According to r2SCAN+rVV10, NaYS4 (P4/nbm) has an atomic volume of 20.3 Å3/atom.
At the GGA-PBEsol level, TiIr$_5$ (Cmmm) shows an atomic volume of 14.1 Å3/atom.
According to r²SCAN, ZrMnCuSi$_2$ (I-4m2) has an atomic volume of 14.6 Å3/atom.
According to r²SCAN, Sr$_4$ZnGa$_2$ (I4/mmm) has an atomic volume of 33.4 Å3/atom.
At the AM05 level, Ti2TaGe6 (C222) shows an atomic volume of 15.6 Å3/atom.
At the GFN1-xTB (tight binding) level, MoCo3Si4 (R3) shows an atomic volume of 13.1 Å3/atom.
At the GGA-PBEsol level, Cs$_2$AlF$_6$ (P-3m1) (15 GPa) shows an atomic volume of 13.0 Å3/atom.
According to LDA, ordered Ge$_{0.25}$Si$_{0.75}$ (P-4m2) (under uniaxial strain of +2.4% in the [100] direction) has an atomic volume of 20.7 Å3/atom.
At the r²SCAN level, La$_2$FeRhO$_6$ (P2$_1$/c) shows an atomic volume of 12.3 Å3/atom.
At the r²SCAN level, CaIrPb2 (Cmcm) shows an atomic volume of 24.3 Å3/atom.
According to r²SCAN, Mn5Ge3 (P63/mcm) has an atomic volume of 14.0 Å3/atom.
At the r2SCAN+rVV10 level, Tl$_2$AgNp$_3$S$_8$ (Cm) shows an atomic volume of 28.2 Å3/atom.
According to r2SCAN+rVV10, Sc4GeBr6 (Pbam) has an atomic volume of 28.6 Å3/atom.
According to r²SCAN, ZnPd3O6 (Cmmm) has an atomic volume of 11.0 Å3/atom.
At the r²SCAN level, a substitutionally disordered alloy of NiAl$_{0.733}$Zn$_{0.267}$ (Pm-3m) shows an atomic volume of 11.7 Å3/atom.
According to GGA-PBEsol, Al3Zn2Sn (P4/mmm) has an atomic volume of 17.5 Å3/atom.
At the r²SCAN level, zincblende beryllium polonide shows an atomic volume of 25.6 Å3/atom.
At the PET-OMat-S (machine-learned potential) level, ordered Ta$_{0.75}$Nb$_{0.25}$Mo (Im-3m) shows an atomic volume of 16.9 Å3/atom.
According to PET-OMat-S (machine-learned potential), AuNiS$_2$ (P6$_3$/mmc) has an atomic volume of 17.8 Å3/atom.
According to r²SCAN, ordered Ga$_{0.4}$Al$_{0.6}$N (C2/m) has an atomic volume of 8.7 Å3/atom.
According to r²SCAN, Ta$_2$Se$_2$S (P2$_1$/m) has an atomic volume of 19.5 Å3/atom.
According to r²SCAN, TiTaCr (P3m1) has an atomic volume of 15.8 Å3/atom.
At the GFN1-xTB (tight binding) level, titanium(II) selenide (P-6m2) shows an atomic volume of 18.0 Å3/atom. Experimentally, TiSe (P63/mmc) has a volume of 17.06 Å³/atom (diffraction).
At the r²SCAN level, TaNb3N4 (P-6m2) shows an atomic volume of 10.8 Å3/atom.